First-principles data

Crystal & Symmetry & System & observed & Method & Average volume per atom [Å³/atom] \\
\hline
In36TcTe18Se17 & P3m1, no. 156 & - & - & DFT-r2SCAN & 33 \\
CdS6I2 & C2/m, no. 12 & - & - & r2SCAN+rVV10 & 28 \\
SrLaAuTeSe2 & Cmcm, no. 63 & - & - & r2SCAN+rVV10 & 29 \\
In4Ga3BSb8 & P3m1 & - & - & DFT-PBEsol & 30 \\
La5Si3N & I4/mcm & - & - & DFT-r2SCAN & 26 \\
InAlCr2O6 & R3, no. 146 & - & - & r2SCAN+U & 10 \\
K3TlPd3O8 & C2/m, no. 12 & - & - & DFT-r2SCAN & 15 \\
La3FeGa3Ge2 & P-62m, no. 189 & - & - & PET-OMat-S (machine-learned potential) & 22 \\
EuCdGeSe4 & Ama2, no. 40 & - & - & vdW-DF-cx & 26 \\
Ba2MgCdAu4Zn2 & C222, no. 21 & - & - & MACE-MPA-0 (machine-learned potential) & 25 \\
pyrochlore Y2Hf2O7 & Fd-3m & - & - & DFT-HSE06 & 13 \\
Mn2Pd3Ag4Au2 & C2/m, no. 12 & ferromagnetic & - & DFT-HSE06 & 17 \\
Rb2In2O3 & R32, no. 155 & - & - & r2SCAN+rVV10 & 20 \\
MnCo & Pmma, no. 51 & (001)-plane biaxial strain: +1% & - & mBEEF & 10 \\
Na2PaI8 & C2/m & - & - & r2SCAN+rVV10 & 44 \\
KLiSeF6 & P312, no. 149 & - & - & DFT-r2SCAN & 15 \\
MoSe2 & P31m & - & - & r2SCAN+rVV10 & 21 \\
Y3Mg3Ir2Pt & P-62m, no. 189 & - & - & DFT-r2SCAN & 21 \\
Y2OSeF2 & R-3m, no. 166 & - & - & DFT-PBEsol & 15 \\
La2Pt4AuAl3 & P-4m2, no. 115 & - & - & DFT-r2SCAN & 20 \\
PdAuNiSn2 & P3m1 & - & - & r2SCAN+rVV10 & 18 \\
alpha-Co & P63/mmc, no. 194 & uniaxially strained by -1.6% along [1-100] & unstrained Co (P63/mmc): volume = 11.08 Å³/atom (diffraction) & MEAM (force field) & 11 \\
MgGeP2 & Fdd2, no. 43 & - & - & MACE-MPA-0 (machine-learned potential) & 22 \\
tetragonal Mo5Si3 & I4/mcm & - & volume = 14.17 Å³/atom (diffraction) & LAK & 15 \\